Calculated properties

nickel cobalt antimonide (Ni2CoSb) (P4/mmm) was studied in DFT-r2SCAN, where its energy above hull equals 148 meV/atom, its cohesive energy equals 4.14 eV/atom, its states at Fermi level equals 0.31 per eV per atom, its unenhanced Sommerfeld coefficient equals 2.92 mJ/(mol K²), its density equals 9.74 g/cm³ and its formation energy with spin-orbit coupling equals 0.013 eV/atom.

diiron carbide (Fe2C) (Pbcm) was studied in PBEsol+DMFT, where its electronic heat capacity coefficient γ equals 35.61 mJ/(mol K²).

Pd4S3O (I-42m) was studied in DFT-PBEsol, where its mean linear thermal expansion coefficient at 300 K equals 3.709 10⁻⁶/K, its mean Grüneisen parameter at 300 K equals 0.572, its heat capacity at constant pressure at 300 K equals 173.12 J/(mol K) and its entropy at 298.15 K equals 215.20 J/(mol K).

Ag3Sn (Pm-3m) was studied in DFT-PBEsol, where its mean linear thermal expansion coefficient at 300 K equals 20.77 10⁻⁶/K, its mean Grüneisen parameter at 300 K equals 2.779, its heat capacity at constant pressure at 300 K equals 103.88 J/(mol K) and its entropy at 298.15 K equals 184.88 J/(mol K). As measured, Ag3Sn (Pmmn) has a linear thermal expansion coefficient of 21 10⁻⁶/K (298 to 333 K) and a standard entropy of 187.5 J/(mol K) (298.15 K, solid-state EMF at 327-427 K).

magnesium iridium germanide (MgIrGe2) (Cmcm) was studied in DFT-r2SCAN, where its energy above hull equals 11 meV/atom, its cohesive energy equals 4.54 eV/atom, its states at Fermi level equals 0.25 per eV per atom, its unenhanced Sommerfeld coefficient equals 2.36 mJ/(mol K²), its density equals 9.02 g/cm³ and its formation energy with spin-orbit coupling equals -0.379 eV/atom.

Within DFT-r2SCAN, L12 Ni3Pd is found to have an energy above hull of 44 meV/atom, a cohesive energy of 4.48 eV/atom, a states at Fermi level of 1.24 per eV per atom, an unenhanced Sommerfeld coefficient of 11.68 mJ/(mol K²) and a density of 9.99 g/cm³.

GaAsO4 (I-4) was studied in DFT-PBEsol, where its lowest optical phonon at the zone centre (negative if imaginary) equals 131.7 cm⁻¹, its mean electronic relative permittivity equals 2.789, its mean linear thermal expansion coefficient at 300 K equals 4.671 10⁻⁶/K, its mean Grüneisen parameter at 300 K equals 0.181, its heat capacity at constant pressure at 300 K equals 107.76 J/(mol K) and its entropy at 298.15 K equals 125.76 J/(mol K). In experiments on GaAsO4 (P3121), the heat capacity is 118.26 J/(mol K) (298 K).

Within r2SCAN with the coupling to phonons, niobium tin carbide MAX phase is found to have a Sommerfeld coefficient γ in r2SCAN of 5.51 mJ/(mol K²). As measured, it has a Sommerfeld coefficient of 3.148 mJ/(mol K²) (MAX phase, low-temperature heat capacity).